compound & space group & case & method & B_0 [GPa] & expt. \\
\hline
LiSc3Al3Si2 & P-62m & - & r2SCAN meta-GGA & 91 & - \\
zinc blende ZnO & - & at 1.5 GPa & DFT (PBEsol) & 154 & ZnO (P63mc) at ambient pressure: bulk modulus = 143 GPa \\